According to r²SCAN+U, NaTlUF6 (space group P-31c, trigonal) has a Bader partial charge averaged over Na sites of 0.91 e, a Bader partial charge averaged over Tl sites of 0.92 e, a Bader partial charge averaged over U sites of 2.83 e and a Bader partial charge averaged over F sites of -0.78 e.

At the r²SCAN+U+rVV10 level, Cs3Mn2SnBr9 (space group P-3m1, trigonal) shows a density-of-states mass of conduction electrons of 0.37 m_e, an effective density of states for electrons at T = 300 K of 5.7e+18 per cm³, an energy offset of the next same-spin conduction band of 0.70 eV, a hole effective mass of 1.2 m_e, an effective hole mass for density of states calculations of 2.1 m_e and an effective DOS N_v (T = 300 K) of 7.4e+19 per cm³.

At the GGA-PBEsol level, B3AlP2Sb2 (space group P3m1, trigonal) shows a lowest ω_opt(Γ) (< 0 if imaginary) of 73.57 cm^-1.

According to r2SCAN meta-GGA, Pt4Ge (space group P-421c, tetragonal) has a magnetization M of 0.0 μB per atom.

According to GGA-PBEsol, rock-salt RbH (space group Fm-3m, cubic) has a B_0 of 12 GPa. In experiments on it, the bulk modulus is 10 GPa (powder, high-pressure X-ray diffraction).

At the HSE06 with spin–orbit coupling level, electrons as charge carriers in In7GeIrO8 (space group F-43m, cubic) shows a maximum S²σ/τ at 300 K of 1.6 ×10¹⁰ W/(m K² s), a maximum S²σ/τ at 600 K of 4.4 ×10¹⁰ W/(m K² s) and a maximum S²σ/τ at 900 K of 7.8 ×10¹⁰ W/(m K² s).

According to r2SCAN meta-GGA, Zr4ZnC2 (space group Cmcm, orthorhombic) has an ε_2 at 0.5 eV excluding the intraband (Drude) term of 50, an ε_2 at 0.75 eV excluding the intraband (Drude) term of 36, an ε_2 at 1 eV excluding the intraband (Drude) term of 26, an ε_2 at 1.25 eV excluding the intraband (Drude) term of 20, an ε_2 at 1.5 eV excluding the intraband (Drude) term of 17 and an ε_2 at 2 eV excluding the intraband (Drude) term of 12.

According to r2SCAN meta-GGA, CaRuGe2 (space group P21/m, monoclinic) has a L* of 72, an a* (CIELAB colour) of -1, a color parameter b* of -2 and a C* (CIELAB color) of 2.

According to r2SCAN meta-GGA, MoNi2Zn (space group P4/mmm, tetragonal) has a mean density of states in a window of roughly ±0.2 eV centred on E_F of 0.658 states/eV per atom and an avg. Fermi velocity v_F of 3.874 10⁵ m/s.

According to r2SCAN meta-GGA, ZrTiPd (space group I4mm, tetragonal) has a mean atomic volume of 18 Å³ per atom.

At the r2SCAN meta-GGA level, LaRhP (space group P213, cubic) shows an elastic constant C11 of 135 GPa, an elastic constant C12 of 108 GPa and an elastic constant C44 of 40.8 GPa.

According to HSE06 hybrid DFT, the C(O)-F(O) complex in baddeleyite-type HfO2 (remark: C_O–F_O(+5) may not be converged) has a total magnetisation (charge state +5) of 0 μB.